{"compound": "GaNaK2As2", "space_group": "Ibam", "method": "an optimally tuned hybrid with spin-orbit coupling", "theoretical bandgap energy [eV]": 1.95}
{"compound": "RbNaTcBr6", "space_group": "P-31c", "method": "HSE06", "theoretical bandgap energy [eV]": 2.97}
{"compound": "gadolinium scandate (GdScO3)", "space_group": "P63cm", "method": "r2SCANh", "theoretical bandgap energy [eV]": 4.49}
{"compound": "C18H12ClN2O2Rh", "space_group": "P-1", "method": "HSE06", "theoretical bandgap energy [eV]": 2.69}
{"compound": "Cd5SSe4", "space_group": "R3m", "method": "optB86b-vdW", "theoretical bandgap energy [eV]": 0.48}
{"compound": "AlBP2", "space_group": "Pmc21", "method": "HSE06", "theoretical bandgap energy [eV]": 1.13}
{"compound": "KNb3O12Te2", "space_group": "Pbcm", "method": "HSE06", "theoretical bandgap energy [eV]": 3.87}
{"compound": "hafnium nitride (HfN)", "space_group": "P63/mmc", "system": "-1.5% uniaxial strain along [0001]", "method": "HISS", "theoretical bandgap energy [eV]": 0.00, "experiment": "unstrained HfN (Fm-3m): band gap = 0 eV (a metal, no gap)"}
{"compound": "phosphorus trichloride (PCl3)", "space_group": "Pnma", "method": "HSE06", "theoretical bandgap energy [eV]": 4.94}
{"compound": "pentavanadium octasulfide (V5S8)", "space_group": "P-1", "method": "r2SCAN", "theoretical bandgap energy [eV]": 0.00}
{"compound": "BaSrAuAg", "space_group": "F-43m", "method": "WC", "theoretical bandgap energy [eV]": 0.00}
{"compound": "VPuF6", "space_group": "P-1", "method": "HSE06", "theoretical bandgap energy [eV]": 2.70}
{"compound": "Al2In3Sb3As2", "space_group": "Cm", "system": "at 1.5 GPa", "method": "TASK", "theoretical bandgap energy [eV]": 1.23}
{"compound": "BiAgYb", "space_group": "P63mc", "method": "r2SCAN+rVV10", "theoretical bandgap energy [eV]": 0.00}
{"compound": "PbHgSe", "space_group": "P3m1", "method": "LDA", "theoretical bandgap energy [eV]": 0.00}
{"compound": "Rb2CoNp3O12", "space_group": "P1", "method": "r2SCAN+U", "theoretical bandgap energy [eV]": 1.42}
{"compound": "Al7ScN8", "space_group": "Cm", "method": "HSE06", "theoretical bandgap energy [eV]": 5.35}
{"compound": "Ag2GeTe2S", "space_group": "Cmc21", "method": "HSE06", "theoretical bandgap energy [eV]": 0.63}
{"compound": "MnHf4", "space_group": "I4/m", "method": "HSE06", "theoretical bandgap energy [eV]": 0.00}
{"compound": "PdFr2H6", "space_group": "Fm-3m", "system": "at 4 GPa", "method": "r2SCAN", "theoretical bandgap energy [eV]": 3.46}
{"compound": "SnSi2Ge", "space_group": "Cm", "method": "HSE06", "theoretical bandgap energy [eV]": 0.74}
{"compound": "orthorhombic cesium lead bromide", "system": "on the r2SCAN+rVV10 structure", "method": "HSE06", "theoretical bandgap energy [eV]": 2.64}
{"compound": "Sn3S4Se2", "space_group": "P3m1", "method": "DD-RSH-CAM", "theoretical bandgap energy [eV]": 1.85}
{"compound": "InPdPtY(110) surface", "space_group": "F-43m", "system": "4.7 Å film", "method": "HSEsol", "theoretical bandgap energy [eV]": 0.00}
{"compound": "GeNTe", "space_group": "C2/m", "method": "r2SCAN+rVV10", "theoretical bandgap energy [eV]": 0.44}
{"compound": "Na2CoU2(C2O4)6·4H2O", "space_group": "P-1", "method": "HSE06", "theoretical bandgap energy [eV]": 3.25}
{"compound": "Y3PdIn5", "space_group": "P-62m", "system": "-1.5% uniaxial strain along [1-100]", "method": "AM05", "theoretical bandgap energy [eV]": 0.00}
{"compound": "Pb4Si3", "space_group": "R3m", "method": "HSEsol", "theoretical bandgap energy [eV]": 0.00}
{"compound": "boron subarsenide (B6As)", "space_group": "R-3m", "method": "GW (G0W0@r2SCAN)", "theoretical bandgap energy [eV]": 3.57, "experiment": "band gap = 3.47 eV (0 K, photoluminescence at 8-294 K)"}
{"compound": "Cu3W4", "space_group": "P6/mmm", "method": "r2SCAN", "theoretical bandgap energy [eV]": 0.00}
{"compound": "RbLiCeBr6", "space_group": "P-31c", "method": "HSE06", "theoretical bandgap energy [eV]": 2.69}
{"compound": "Zr2Sn3SSe9", "space_group": "P3m1", "method": "HSEsol", "theoretical bandgap energy [eV]": 0.86}